With r2SCAN, we obtain for tetragonal Zr-Fe-Cu compound Zr2FeCu in P4/mmm a net magnetic moment of 0.0 μB per atom.
With r2SCAN, we obtain for orthorhombic Mg-Pd-Al compound MgPd8Al2 in Immm a colour CIELAB (L*) of 81, a colour CIELAB (a*) of 0.00, a colour CIELAB (b*) of 0.00 and a colour CIELAB (C*) of 0.00.
With r2SCAN, we obtain for CaPtO3 in Cmcm an electron density of states mass of 3.9 m_e, an effective density of conduction states at 300 K of 1.9e+20 per cm³, a distance to the next conduction band of 0.00 eV, a hole mass of 2.5 m_e, a hole density of states mass of 8.1 m_e and an effective density of valence states at 300 K of 5.8e+20 per cm³.
Calculations on LaMgPdGe2 in I-4m2 with r2SCAN yield a mean Bader basin volume (La) of 22.6 Å³, a mean Bader basin volume (Mg) of 6.0 Å³, a mean Bader basin volume (Pd) of 23.5 Å³ and a mean Bader basin volume (Ge) of 24.6 Å³.
Calculations on beta-strontium carbodiimide in R-3m with PET-OMAD-S (machine-learned potential) yield a volume of 17 Å³ per atom. As measured, it has a volume of 17.12 Å³/atom (293 K, diffraction).
With r2SCAN+rVV10 with HSE06 band edges, we obtain for a Cl vacancy in rhombohedral LiNbCl6 (lithium hexachloroniobate) in R-3 (remark: further charges may be stable; The perfect crystal gains by a distortion that a defect or a carrier set off in another calculation, so it is probably unstable at 0 K, and these numbers are for the undistorted form) a unpaired electrons (charge +1) of 0.00 and a unpaired electrons (charge 0) of 1.
With r2SCAN+rVV10, we obtain for rhombohedral tin iridium sulfide (Sn3IrS8) in R-3m a field gradient Vzz (Sn) of -6.47 ×10²¹ V/m² and a field gradient's asymmetry (Sn) of 0.48.
Calculations on trigonal cesium lead chloride (Cs3Pb2Cl9) in P-3m1 with r2SCAN+rVV10 yield a states at the Fermi level per eV per atom of its element (Pb 6s) of 0.089, a states at the Fermi level per eV per atom of its element (Pb 6p) of 0.010 and a states at the Fermi level per eV per atom of its element (Cl 3p) of 0.046.
Calculations on cubic Hf-Ti-V compound HfTiV4 in F-43m with r2SCAN yield a mean interband ε2 from 800 to 2500 nm of 44.
With MACE-MPA-0 (machine-learned potential), we obtain for orthorhombic Ta-Nb-W compound TaNbW2 in Imm2 a lowest optical phonon at the zone centre (negative if imaginary) of 140.8 cm⁻¹.
With r2SCAN, we obtain for the (001) surface of tetragonal yttrium hafnium germanide (YHfGe) in P4/nmm a surface energy of 0.8 J/m².
With r2SCAN+rVV10 with HSE06 band edges, we obtain for Fm-3m MgSe(100) on R-3m KPrTe2(0001) (remark: 4f levels left out) a valence offset (film less substrate) of -2.59 eV and a conduction offset (film less substrate) of -1.66 eV.
Calculations on rhombohedral Ag2BiTeO6 in R-3 with r2SCAN yield a magnetisation of 0.062 T and a spin polarisation at Fermi level of -14 %.
With r2SCAN, we obtain for monoclinic In5GaAs2Sb4 in Cm a formation energy of -0.3 eV per atom.
With HSE06, we obtain for monoclinic Ga2S3 (digallium trisulfide) in Cm a computed band gap of 2.6 eV. Experimentally, Ga2S3 (monoclinic, Cc) has a band gap of 3.05 eV (single crystal, 300 K, thermoreflectance).
With r2SCAN, we obtain for orthorhombic ScCo2CP(100) in Cmcm (outermost layer ScCo2CP, subsurface ScCo2CP) a surface energy of 2.2 J/m².